With r²SCAN+rVV10, we obtain for MgIn9 (R-3m) a shear modulus of elasticity of 4 GPa and a Young's modulus of 12 GPa. Calculations on a-In–Ge–As–S (6 at.% In, 23 at.% Ge, 20 at.% As and 51 at.% S) with r²SCAN+rVV10 (remark: a learned potential made the glass; this method failed its lab check; its conductivities tend to be low) yield a diffuson thermal conductivity (Allen-Feldman) at room temperature of 0.202 W/(m K) and a Dth at room temperature of 0.136 mm²/s. With r2SCAN, we obtain for CoRuAlGe (F-43m) a real permittivity ε′ at 633 nm of 3.7 and an absorptive part ε2 of the complex permittivity for 633 nm light of 17. Calculations on Na2SO4·8H2O (P-1) with r²SCAN+rVV10 yield an elastic stiffness constant C24 of 1.6 GPa, an elastic stiffness constant C25 of 0.9 GPa, an elastic stiffness constant C26 of 0.4 GPa, an elastic stiffness constant C34 of -0.6 GPa, an elastic stiffness constant C35 of 1.5 GPa and an elastic stiffness constant C36 of -0.9 GPa. With r2SCAN, we obtain for GaAlBAs3 (P3m1) (external pressure of 2.5 GPa) an average volume per atom of 19 Å³ per atom. As measured, TaSi2 (P6422) has a linear thermal expansion coefficient of 8.8 10⁻⁶/K (298 K). Calculations on hexagonal TaSi2 with r2SCAN yield a mean linear CTE at room temperature of 7.2 10⁻⁶/K, an average linear thermal expansion coefficient between 300 and 1000 K of 7.9 10⁻⁶/K, an αL (full QHA, 300 K) of 7.4 10⁻⁶/K, a mean Gruneisen coefficient γ(300 K) of 1.63, a thermal pressure coefficient at room temperature of 4.1 MPa/K and a relative volume increase due to zero-point motion of 0.46 % of volume. Calculations on CaSeO4 (I41/amd) with r2SCAN yield a CBM effective mass of 0.56 m_e. Calculations on WAlO4 (C2/m) (+1.2% biaxial strain parallel to (001)) with MACE-MPA-0+D3(BJ) (machine-learned potential) (remark: doubtful) yield a strain energy of 2.328 meV per atom and an average in-plane normal stress (+ tensile, − compressive) of 2.984 GPa. Calculations on Nb6W5Al (Immm) with r2SCAN yield an unscreened free-electron (Drude) plasma energy of 4.68 eV, a minimum Drude plasma frequency over polarization directions of 4.32 eV, a lowest plasmon energy ħω_pl of 22.72 eV, a plasmonic quality factor −ε1/ε2 at 633 nm of 0.16, a solar energy absorption of an opaque layer of 36 % and a daylight transmission at 10 nm thickness of 17 %. With HSE06+D3(BJ), we obtain for HgGaBr4 (P-1) (external pressure of 1.5 GPa) an average volume per atom of 28 Å³ per atom. Calculations on a Eu substitutional on Mg in MgSnAsP (I212121) (in the growth environment that most promotes this defect) with r²SCAN+rVV10 with HSE06 band edges yield an energy of formation for net charge +2 with the electron chemical potential at the VBM of 1.64 eV, an energy of formation for net charge +1 with the electron chemical potential at the VBM of 1.20 eV, an energy of formation for net charge 0 with the electron chemical potential at the VBM of 1.72 eV and an energy of formation for net charge -1 with the electron chemical potential at the VBM of 3.99 eV. Calculations on AgCrGeS3 (Cmcm) with HSE06 yield a computed minimum direct energy gap of 1.80 eV. Calculations on Ag5InSn2 (I4/mmm) with r2SCAN yield a R at λ = 450 nm of 76 %, a R at λ = 550 nm of 69 %, a R at λ = 633 nm of 74 % and a R at λ = 650 nm of 75 %. Calculations on C10H14CuN2O7S2 (P-1) with r²SCAN+rVV10 yield an average volume per atom of 9 Å³ per atom. Calculations on NbTaSi2C4 (P3m1) (uniaxial [11-20] strain of -0.8%) with PBEsol yield a density of states within about 0.2 eV of the Fermi energy of 0.381 states/eV per atom, a strain energy of 0.813 meV per atom and a σ (uniaxial, tension positive) of -2.605 GPa. With r²SCAN+rVV10, we obtain for TeS2 (P2) a crystallographic density Dx of 3.80 g/cm^3 and an E_coh per atom of 2.81 eV atom⁻¹. Calculations on Cs3AgSn4 (Pmmn) with r²SCAN+rVV10 yield a formation energy of -0.4 eV atom⁻¹. With HSE06, we obtain for C14H20ClN (P21) a computed energy gap of 5.1 eV. Calculations on ScPt9Sn2 (P4/mmm) with r2SCAN yield a shear modulus of elasticity of 75.3 GPa, a Young's modulus of 203 GPa, a Poisson's coefficient ν of 0.35, a crystallographic density Dx of 17.5 g/cm^3, a bulk modulus (K) of 220 GPa and a universal anisotropy factor AU of 0.20. Calculations on Tl4AgPu3S8 (R-3m) with r²SCAN+rVV10 yield a Pu–S nearest-neighbor distance of 2.72 angstrom, an Ag–S nearest-neighbor distance of 2.79 angstrom and a Tl–S nearest-neighbor distance of 3.16 angstrom. Calculations on RuB2 (Pmmn) with r²SCAN with spin–orbit coupling (remark: The undoped crystal's own electrons and holes change the coefficient by 10 μV/K or more up to 10²¹ per cm³ at 300 K, up to 10²¹ at 600 K and up to 10²¹ at 900 K, and the second set's often at heavier doping and lower temperature too. Those values, of which some even have their sign reversed, hang on the overlap, and on giving electrons and holes the same relaxation time. r2SCAN can close a real gap. HSE06 gives these bands no gap) yield a thermopower S (undoped, T = 300 K) of 0 μV K⁻¹, a thermopower S (undoped, T = 600 K) of -1 μV K⁻¹ and a thermopower S (undoped, T = 900 K) of -3 μV K⁻¹. With HSE06, we obtain for B19 MoRh (Pmma) (uniaxial [010] strain of -1.2%) a lowest zone-centre optic mode frequency (negative when imaginary) of -84.01 cm-1. Calculations on 3R-ZrCl2 (R3m) with r2SCAN yield a magnetic moment per atom of 0.0 Bohr magnetons per atom. With r2SCAN, we obtain for Gd3GaO6 (Cmc21) a magnetic moment per atom of 0.0 Bohr magnetons per atom. Calculations on ScNi in contact with Ge(001) with r2SCAN yield an interfacial energy of -0.68 J/m^2. With HSE06, we obtain for La2ZnGa3Al4 (P-4m2) an average volume per atom of 20 Å³ per atom. Calculations on B vacancy in RbZn4(BO3)3 (P2/c) (site 2f at 0.5 0.65 0.25, in the growth that favours it most) with r²SCAN with HSE06 band edges (remark: further charges may be stable) yield an energy of formation for net charge +2 with the electron chemical potential at the VBM of 2.45 eV, an energy of formation for net charge +1 with the electron chemical potential at the VBM of 3.13 eV, an energy of formation for net charge 0 with the electron chemical potential at the VBM of 4.92 eV, an energy of formation for net charge -1 with the electron chemical potential at the VBM of 6.76 eV, an energy of formation for net charge -2 with the electron chemical potential at the VBM of 9.62 eV and an energy of formation for net charge -3 with the electron chemical potential at the VBM of 12.61 eV. Calculations on a neutral S vacancy in AgPd3S4 (P42/m) (S-rich) with r2SCAN yield a formation energy of 2.4 eV. Calculations on Nb4V3Rh (P4/mmm) with r2SCAN yield an average volume per atom of 16 Å³ per atom. In experiments on unstrained MnPd (Pm-3m), the volume is 15.63 Å³/atom (diffraction). Calculations on B2 MnPd (+1.2% biaxial strain parallel to (001)) with OFR2 (remark: not the ground state) yield an average volume per atom of 15 Å³ per atom. Calculations on Fr3Mn2Br8 (R-3m) with r2SCAN yield a magnetic transition temperature from mean-field theory (MFT) of 162 K and a Curie–Weiss θ of 161 K. Experiment gives Ca3Ga3Si2TaO14 (P321) a volume of 12.35 Å³/atom (diffraction). With SevenNet-0 (machine-learned potential), we obtain for langasite-type Ca3Ga3Si2TaO14 an average volume per atom of 13 Å³ per atom.